Computed values

Q: What does r2SCAN give for ZnNiGd(10-10) (space group P-62m, no. 189) (top layer Gd, then Ni)?
A: The moment within spheres of topmost atoms (Gd) is 7.08 μB.

Task: estimate the HSE06+SOC result for holes in monoclinic LaTaO4 (space group P21/c).
Answer: Seebeck coefficient at 600 K (doping 1e+18 per cm³) 811 μV/K, Seebeck coefficient at 600 K (doping 1e+19 per cm³) 612 μV/K, Seebeck coefficient at 600 K (doping 1e+20 per cm³) 415 μV/K and Seebeck coefficient at 600 K (doping 1e+21 per cm³) 225 μV/K

Q: What does r2SCAN give for TaY2C2 (space group C2/c, no. 15)?
A: The bulk modulus is 124 GPa.

Task: estimate the r2SCAN+rVV10 result for NpHgTl2Cl6 (space group R3, no. 146).
Answer: mean electron mass 42.00 electron masses

Task: estimate the r2SCAN result for Al5Co2 (space group P6_3/mmc, no. 194).
Answer: mean interband ε2 from 800 to 2500 nm 35

Q: What does r2SCAN+SOC give for positive charge carriers (holes) in Al2Sr2GeO7 (space group P2_1, no. 4) (remark: The holes are so heavy that they may hop rather than move in bands, which the calculation assumes)?
A: The highest power factor over relaxation time (300 K) is 7.6 ×10¹⁰ W/(m K² s), the highest power factor over relaxation time (600 K) is 8.5 ×10¹⁰ W/(m K² s) and the highest power factor over relaxation time (900 K) is 8.3 ×10¹⁰ W/(m K² s).

Task: estimate the optB86b-vdW result for Ni2TaSi2 (space group I4/mmm, no. 139).
Answer: volume 12.8 Å³ per atom

Q: What does r2SCAN+rVV10 give for SnCdSBr2 (space group Cmcm, no. 63)?
A: The volume is 27.1 Å³ per atom.

Task: estimate the r2SCANh result for Sm4Si2O7Te3 (space group I4_1/amd, no. 141) (remark: 4f levels left out).
Answer: calculated band gap 2.75 eV

Task: estimate the HSE06 result for TeSe2 (space group C2/m, no. 12).
Answer: electronic permittivity 11.5, refractive index 3.39, birefringence 1.767, reflectance below the gap 0.296 and electronic polarisability 17.9 Å³ per formula unit

Task: estimate the r2SCAN+rVV10 result for LaZn3Sb3 (space group P63/mmc).
Answer: energy above hull 39 meV/atom, cohesive energy 2.98 eV/atom, density 6.16 g/cm³ and formation energy with spin-orbit coupling -0.457 eV/atom

Q: What does r2SCAN+rVV10 with HSE06 band edges give for Ru (10-10) deposited on PbS (100) (remark: this method failed a lab check: a barrier's change between two metals on one substrate)?
A: The hole barrier is 0.25 eV.

Task: estimate the r2SCAN with HSE06 band edges result for the point defect Ca(i) in rock salt burnt lime (remark: further charges may be stable).
Answer: transition level above valence band (+2/+1) 5.15 eV, transition level below conduction band (+2/+1) 0.16 eV, transition level above valence band (+1/0) 5.27 eV and transition level below conduction band (+1/0) 0.04 eV

Q: What does r2SCAN give for IrSi(001)/Si(111) contact with C dopant atoms on interfacial Si sites (1.3×10¹⁴ atoms/cm²) (remark: another sort of site lies lower; the contact is strongly strained; an idealized interface; this method failed its lab check)?
A: The segregation energy (from the interior of Si) is -0.59 eV, the segregation energy (from the interior of IrSi) is -3.21 eV and the partition energy (inside IrSi less inside Si) is 2.62 eV.

Task: estimate the MACE-MPA-0+D3(BJ) (machine-learned potential) result for chalcopyrite silver aluminum ditelluride (+0.8% (110) biaxial strain).
Answer: volume 30.4 Å³ per atom
As measured, unstrained AgAlTe2 (I-42d) has a volume of 29.31 Å³/atom (diffraction).

Task: estimate the TASK result for NiO2 (nickel(IV) oxide) (space group P6_3mc, no. 186) (+1.5% (0001) biaxial strain).
Answer: calculated smallest direct gap 1.595 eV

Task: estimate the r2SCAN result for LaIn5Al (space group P4/mmm).
Answer: interband ε2 (3 eV) 13 and interband ε2 (5 eV) 4.8

Task: estimate the r2SCAN+rVV10 result for Ba6P2Br3Cl (space group C2/m).
Answer: resistivity times mean free path along worst axis 36.5 ×10⁻¹⁶ Ω m²

Task: estimate the r2SCAN result for RuGd2O5 (space group C2/m, no. 12).
Answer: volume 13.5 Å³ per atom

Task: estimate the r2SCAN result for a neutral Ba vacancy in BaRuO4 (space group P21/c) (Ba-rich).
Answer: unrelaxed formation energy 8.73 eV

Task: estimate the r2SCAN+rVV10 result for Mo3Si (111) grown on TaS2 (0001), coincidence cell 2.
Answer: work of separation 2.44 J/m², shortest distance across 2.33 Å and contact potential -2.09 eV

Task: estimate the r2SCAN result for GaIrCoZr (space group F-43m, no. 216).
Answer: largest spin moment within a sphere 1.51 μB

Task: estimate the r2SCAN result for NaO2 (space group Pbca).
Answer: elastic constant (C44) 11.4 GPa, elastic constant (C55) 13.7 GPa and elastic constant (C66) 10.9 GPa

Q: What does r2SCAN+rVV10 give for C32H28CuN4O8 (space group P-1, no. 2)?
A: The energy above hull is 224 meV/atom, the cohesive energy is 5.12 eV/atom and the density is 1.63 g/cm³.